DFT results

| crystal | symmetry | case | functional | remark | cell volume per atom [A^3/atom] | experimental value |
|---|---|---|---|---|---|---|
| YZrAs2 | R-3m | - | HSE06 hybrid DFT | - | 22.0 | - |
| Al3Rh3IrCo2Ti3 | Imm2, No. 44 | - | DFT (PBEsol) | - | 13.3 | - |
| Cu2GeSe2S | Cmc21 | - | r2SCAN meta-GGA | - | 20.4 | - |
| Ni2Rb3CsO4 | Amm2, No. 38 | - | DFT (PBEsol) | - | 23.0 | - |
| AlC3NH8Cl2 | P-1 | - | r²SCAN+rVV10 | - | 11.1 | - |
| Au4PtLa | R3m, No. 160 | - | r2SCAN meta-GGA | - | 19.9 | - |
| CaIn2S4 | Cccm | - | r2SCAN meta-GGA | - | 24.5 | CaIn2S4 (Fd-3m): volume = 22.33 Å³/atom (diffraction) |
| NaSbS2 | C2/m, No. 12 | - | r2SCAN meta-GGA | - | 23.6 | NaSbS2 (P-1): volume = 23.95 Å³/atom (diffraction) |
| Fe2NiAu | P4mm | - | r2SCAN meta-GGA | - | 13.1 | - |
| MoCu2O4 | C2/c, No. 15 | - | r²SCAN+U | - | 12.5 | - |
| Zr3C2P | P63/mmc, No. 194 | - | r2SCAN meta-GGA | - | 14.9 | - |
| La13Bi11O24Se12 | Amm2 | - | HSE06 hybrid DFT | - | 19.4 | - |
| CaRuSi2 | P21/m | - | r2SCAN meta-GGA | - | 18.1 | - |
| La7GeBi2N2 | I4/mmm, No. 139 | - | r²SCAN+rVV10 | - | 27.8 | - |
| HfBi2BaO6 | R3, No. 146 | - | DFT (PBEsol) | - | 16.1 | - |
| NiAu5As | P4/mmm, No. 123 | - | HISS | doubtful: it relaxed to a cell whose proportions differ from the given one's by over 8% | 17.6 | - |
| Cu2Ni2MnGd | Imm2, No. 44 | - | r2SCAN meta-GGA | - | 14.3 | - |
| Cu2CsF5 | P21/c, No. 14 | - | r2SCAN meta-GGA | - | 15.4 | volume = 15.53 Å³/atom (293 K, diffraction) |
| NbIr5Al4 | P4/mmm | - | r2SCAN meta-GGA | - | 13.9 | - |
| C8H4N2Se2 | P21/c, No. 14 | - | r²SCAN+D3(BJ)-ATM | - | 12.4 | - |
| Ge5P12Te5 | Pm, No. 6 | - | r²SCAN+rVV10 | - | 23.8 | - |
| CuAl2(SeO3)4 | P21/c | - | r²SCAN+rVV10 | - | 13.0 | - |
| Na2AsF5 | I4mm, No. 107 | - | PET-MAD-S 1.6 (machine-learned potential) | - | 13.2 | - |
| SnCu2Te3 | Imm2, No. 44 | - | DFT (PBEsol) | - | 28.0 | - |
| PdTe2 | P-3m1 | - | r²SCAN+D3 | - | 24.3 | volume = 23.90 Å³/atom (113 K, diffraction) |
| AlZr2SiGe | Imm2, No. 44 | - | optPBE-vdW | - | 18.0 | - |
| PtRu5 | P-62m, No. 189 | - | PET-MAD-S 1.6 (machine-learned potential) | - | 13.8 | - |
| Ba2PF | C2/c | - | r2SCAN meta-GGA | - | 30.5 | - |
| Ti2IrAl3 | P63/mmc | - | r2SCAN meta-GGA | - | 15.5 | - |
| Zn2HgMgS4 | R3m, No. 160 | biaxially strained by +2.4% in the (0001) plane | DFT (PBEsol) | - | 22.1 | - |
| Ba3Lu2O5Te | P4/mmm | - | r2SCAN meta-GGA | - | 20.4 | - |
| MoHfTi2C4 | P2/m, No. 10 | - | DFT (PBEsol) | - | 10.5 | - |